Calculated properties

| crystal | space group | system | theory | result | experimental value |
|---|---|---|---|---|---|
| BaGe3Se6 | P1 | element: Ba | PET-MAD, harmonic (on a structure that the potential relaxed and DFT didn't) | upper-to-lower edge frequency ratio of the lowest phonon band gap (machine-learning potential, 1 if no gap) 1.05; E_ZP (ML potential) 25.3 meV atom⁻¹; harmonic lattice entropy at 298 K from ML force field phonons 418 J/(mol K); harmonic heat capacity at 298 K by a learned potential 238 J/(mol K); Ba phonon band center (MLIP) 57 cm-1 | - |
| BaK2O4Si | I4/mcm | element: Si | PBEsol, harmonic, at constant volume | constant-volume heat capacity at 298 K (PBEsol, harmonic approximation) 158.4 J/(mol K) | - |
| Al2NP | R3m | - | PBEsol | minimum optical phonon frequency ω_min at the Γ point (imaginary modes negative) 148.3 cm-1; heat capacity at constant pressure (300 K) 76.16 J/(mol K); entropy at 298.15 K 67.24 J/(mol K) | - |
| tetragonal strontium molybdate (SrMoO4) | - | element: Mo | PET-OMat, harmonic, at constant volume, on a structure that the potential relaxed and DFT didn't | harmonic heat capacity at 298 K by a learned potential 117.6 J/(mol K) | heat capacity = 116.2 J/(mol K) (300 K) |
| HMgRh | P4/mmm | - | r²SCAN, harmonic, at constant volume | harmonic vibrational heat capacity at 298 K calculated with r2SCAN 56.7 J/(mol K) | - |
| Rb2Cu2ZrS4 | P42/mcm | element: Cu | PBEsol, harmonic | ω_upper/ω_lower for the first phonon band gap (PBEsol, 1 if none) 1.52; zero-point vibrational energy calculated with PBEsol 31.1 meV atom⁻¹; vibrational entropy at 298 K (PBEsol) 329.4 J/(mol K); mean vibration frequency ⟨ω⟩ of copper atoms with the PBEsol functional 119 cm-1; Cu-sublattice mean force constant with the PBEsol functional 65 N/m; 1D u_rms (Cu, 0 K, PBEsol) 0.0528 Å | - |
| BaCsMg3P3 | P4/nmm | element: Ba | r²SCAN+rVV10, harmonic, at constant volume | harmonic vibrational heat capacity at 298 K calculated with r2SCAN 181.6 J/(mol K) | - |
| In2Li3 | R-3m | - | PET-OMAD-S (machine-learned potential) | minimum optical phonon frequency ω_min at the Γ point (imaginary modes negative) 99.27 cm-1; α_V/3 (300 K) 28.94 ppm/K; in-plane (⊥ c) coefficient of linear thermal expansion at 300 K 29.36 ppm/K; α_c at 300 K 28.10 ppm/K; mode-averaged Grüneisen parameter at T = 300 K 1.391; heat capacity at constant pressure (300 K) 117.45 J/(mol K) | - |